DFT results

Formula, Space group, System, lab value, Functional, Remark, Result
intermetallic TaRuCo2, I4/mmm, -, -, MVS, -, average DOS within approximately ±0.2 eV of the Fermi level 0.843 states/eV per atom; mean carrier speed at the Fermi energy 2.944 10⁵ m/s
B2 TiAu, Pm-3m, under an applied pressure of 2.5 GPa, "TiAu (orthorhombic Pmma) at ambient pressure: ordered moment 0.15 μB (for Ti, neutron diffraction)", HSEsol, -, average DOS within approximately ±0.2 eV of the Fermi level 0.503 states/eV per atom; spin polarization around the Fermi energy 15.60 %; largest local magnetic moment (spin contribution) 0.981 μB
intermetallic BaMg2Bi2, P-3m1, -, -, r2SCAN+rVV10, -, Mg quadrupolar coupling magnitude 0.572 MHz; highest Mg NQR frequency 0.172 MHz; principal EFG component V_zz at the Bi site -0.93 ×10²¹ V/m²; EFG asymmetry (Bi) 0.00; Bi quadrupolar coupling magnitude 9.49 MHz; highest Bi NQR frequency 1.58 MHz
Cs2MnBr4Cl2, I4/mmm, -, -, r2SCAN+U+rVV10 shifted to the HSE06 gap, -, "computed absorption onset relative to the band gap 0.20 eV; E_onset (direct absorption, α = 10/μm) 1.86 eV; optical absorption coefficient for vertical transitions at a wavelength of 589 nm 33 per μm; ideal solar cell efficiency for a 0.5 μm thick absorber with direct absorption only 26.3 %"
CaRh4B (calcium rhodium boride), P6/mmm, -, -, r2SCAN, -, plasma frequency ω_p 4.07 eV; RMS Fermi velocity 3.19 ×10⁵ m/s; ρ·λ 10.4 ×10⁻¹⁶ Ω m²; smallest intraband plasma frequency 3.87 eV; maximum plasma frequency 4.44 eV; resistivity scaling figure of merit ρλ for the best axis 8.15 ×10⁻¹⁶ Ω m²
LiInAs2O7, C2, -, -, r2SCAN, -, energy above hull (E_hull) 5 meV atom⁻¹; cohesive energy 4.34 eV per atom; ρ 4.57 g/cm3
LuPu2O6 (lutetium plutonium oxide), Immm, -, -, r2SCAN+U, -, principal EFG component V_zz at the Lu site -2.89 ×10²¹ V/m²; EFG asymmetry (Lu) 0.49; Lu quadrupolar coupling magnitude 244 MHz; highest Lu NQR frequency 50.9 MHz
Ca2La7, P-31m, -, -, r2SCAN, -, E_f 0.02 eV per atom
KLiTiS3 (potassium lithium titanium sulfide), C2/c, -, -, r2SCAN+SOC, -, valence-band spin splitting 0.00 meV; valence-band spin-splitting coefficient α 0.00 eV Å; magnitude of the conduction-band spin splitting 0.00 meV; conduction-band spin-splitting constant α 0.00 eV Å
Cu3TiTe3Se, R3m, -, -, r2SCAN+rVV10, -, unscreened intraband plasma energy 2.16 eV; minimum Drude plasma frequency over polarization directions 1.93 eV; solar absorptance of an opaque sample 68 %; fraction of daylight transmitted by a 10-nm-thick film 37 %; mean interband ε″ (800–2500 nm) 3.9
amorphous Ti0.9Dy0.1O1.95 on Ga2AsP, -, -, -, r2SCAN with hybrid band edges, a learned potential made the glass; this method failed its lab check; 4f levels left out, CBO (Ti0.9Dy0.1O1.95 relative to Ga2AsP) 0.248 eV; VBO (barrier for holes) 2.492 eV
CuSb2 (copper antimonide), P-3m1, -, -, r2SCAN+rVV10, -, plasma frequency ω_p 7.54 eV; RMS Fermi velocity 10.6 ×10⁵ m/s; ρ·λ 9.58 ×10⁻¹⁶ Ω m²; smallest intraband plasma frequency 6.93 eV; maximum plasma frequency 7.82 eV; resistivity scaling figure of merit ρλ for the best axis 9.01 ×10⁻¹⁶ Ω m²